Computed values

r2SCAN+rVV10 run on melt-quenched amorphous Si-Y-Mg-O-N (cation ratio Si:Y:Mg = 66:27:7, N/(N+O) = 0.3) (remark: a learned potential made the glass) finished: dens. = 3.487 g cm⁻³, modulus of elasticity in tension = 121.544 GPa, mean cationic coordination number ⟨CN⟩ = 4.715, bond length (mean) = 1.955 Å, energy of formation = -2.619 eV per atom
r2SCAN run on high-temperature hexagonal BaAl2O4 finished: calculated minimum direct band gap = 4.70 eV [expt.: BaAl2O4 (P63): optical gap = 6.5 eV (roughly, at 10 K, by ultraviolet excitation spectroscopy, on a powder)]
r2SCAN run on Yb2(CN2)3 (R-3c) finished: saturation magnetic polarisation Js = 0.14 T
HSE06 run on zinc blende MgS finished: ΔHf = -1.6 eV per atom [expt.: MgS (Fm-3m): formation enthalpy = -346 kJ/mol (298.15 K)]
HSE06 run on MgTa2O6 (Pbcn) finished: a-axis lattice thermal conductivity at room temperature (BTE, HSE06) = 4.58 W/m-K, BTE-calculated LTC along the b axis at room temperature using HSE06 = 5.16 W/m-K, component of the lattice thermal conductivity tensor along c at room temperature (DFT-HSE06, BTE) = 8.17 W/m-K, κ-weighted median phonon MFP (HSE06, BTE, 300 K) = 40.8 nm, average isotopically pure lattice thermal conductivity at room temperature (BTE, HSE06) = 6.02 W/m-K, four-phonon scattering fraction for heat-carrying phonons at room temperature (BTE, HSE06) = 3.0 %
r2SCAN+rVV10 run on AlAs(110) (F-43m) covered by TaN(10-10) (P-62m) finished: shortest interatomic distance across the interface = 1.88 Å
PBEsol run on K2NaLuF6 (I4/m) (remark: doubtful: two programs disagree under PBEsol) finished: harmonic mean of the directional hole effective masses = 8.203 m_e
HSE06 run on BaPt5 (P6/mmm) finished: ΔHf = -0.6 eV per atom
r2SCAN+U run on CuZn(SO4)2 (P21/c) finished: shortest S–O bond length = 1.46 Å, shortest Cu–O bond length = 1.92 Å, shortest Zn–O bond length = 2.00 Å
r2SCAN run on CmCu2P2 (P-3m1) finished: imaginary dielectric function ε2 (interband only) at 0.5 eV = 18, imaginary dielectric function ε2 (interband only) at 0.75 eV = 9.0, imaginary dielectric function ε2 (interband only) at 1 eV = 6.0, imaginary dielectric function ε2 (interband only) at 1.25 eV = 4.5, imaginary dielectric function ε2 (interband only) at 1.5 eV = 4.9, imaginary dielectric function ε2 (interband only) at 2 eV = 11
r2SCAN+U run on GaMoO4 (I41md) finished: F_vib(50 K) = 73 meV/atom, F_vib(100 K) = 72 meV/atom, F_vib(200 K) = 65 meV/atom, F_vib(298 K) = 52 meV/atom, F_vib(600 K) = -25 meV/atom, F_vib(1000 K) = -181 meV/atom
r2SCAN run on PrV2O6(IO3) (Pbcm), temperature: 600 K finished: lattice component of thermal conductivity (κl) = 1.3 W/m-K, isotope-pure lattice thermal conductivity (LTC) = 1.3 W/m-K, lattice thermal conductivity of a polycrystal with 100 nm grains = 1.3 W/m-K, thermal diffusivity α (lattice only) = 0.50 mm²/s, constant-volume heat capacity = 2.63 MJ/(m³ K), heat-capacity-weighted mean anharmonic linewidth relative to frequency (%) = 6.7
r2SCAN run on LaIn (Pmma) finished: avg. Bader charge (La) = 1.13 e, avg. Bader charge (In) = -1.13 e
r2SCAN run on LaRhSi (Pnma) finished: electric field gradient Vzz at Si = -2.42 ×10²¹ V/m², ηQ(Si) = 0.24
r2SCAN run on ZnBeS2 (Pna21) finished: conduction-band density-of-states effective mass = 1.6 m_e, effective density of states in the conduction band at room temperature = 5.3e+19 cm^-3, CB1–CB2 separation = 0.00 eV, hole effective mass = 1.1 m_e, hole density-of-states effective mass = 1.6 m_e, NV (300 K) = 4.9e+19 cm^-3
r2SCAN+rVV10 with HSE06 band edges run on ordered W0.5Mo0.5S2 (Cmm2), Mo(i), in the growth regime where the defect forms most readily finished: formation energy in the +3 charge state with the Fermi level at the valence band maximum = 3.15 eV, formation energy in the +2 charge state with the Fermi level at the valence band maximum = 2.74 eV, formation energy in the +1 charge state with the Fermi level at the valence band maximum = 2.96 eV, formation energy in the 0 charge state with the Fermi level at the valence band maximum = 3.82 eV, formation energy in the -1 charge state with the Fermi level at the valence band maximum = 5.13 eV, formation energy in the -2 charge state with the Fermi level at the valence band maximum = 6.82 eV
r2SCAN run on TiAl3-type VPd3, temperature: 600 K (remark: metallic, and in good metals electrons carry most of the heat; the lattice part leaves out scattering by electrons, so may be too high) finished: lattice component of thermal conductivity (κl) = 3.2 W/m-K, isotope-pure lattice thermal conductivity (LTC) = 3.2 W/m-K, lattice thermal conductivity of a polycrystal with 100 nm grains = 2.8 W/m-K, thermal diffusivity α (lattice only) = 1.1 mm²/s, constant-volume heat capacity = 2.82 MJ/(m³ K), heat-capacity-weighted mean anharmonic linewidth relative to frequency (%) = 2.8
r2SCAN run on BaAgGe2 (Cmcm) finished: spectral position of the reflectivity minimum = 430 nm, dip reflectivity R_dip = 34 %
HSE06 run on Pb3O2(TeO3) (Cmc21) finished: calculated minimum direct band gap = 3.30 eV, bandgap calculated with spin–orbit coupling (SOC) = 3.25 eV, calculated minimum direct band gap with spin-orbit coupling = 3.28 eV
PBEsol run on MoGaO3 (010) (C2/c), d_slab = 9.1 Å (remark: not the ground state; doubtful: the cell's symmetry or starting geometry may have kept it from a lower structure) finished: surface energy = 0.5 J m-2
r2SCAN+rVV10 run on AgGaSe2(103) (I-42d) covered by Au(111) (Fm-3m) (remark: this method failed a lab check: work of separation) finished: W_sep = 1.14 J m-2
r2SCAN run on Ca4Pt3Ag (Pmm2) finished: optical reflectivity R at 450 nm = 49 %, optical reflectivity R at 550 nm = 46 %, optical reflectivity R at 633 nm = 54 %, optical reflectivity R at 650 nm = 54 %
HSE06+D3 run on C10H17 (P-1) finished: ΔHf = -0.1 eV per atom
r2SCAN with spin–orbit coupling run on ThTiO4 (I41/amd) finished: Eg (r2SCAN+SOC) = 4.24 eV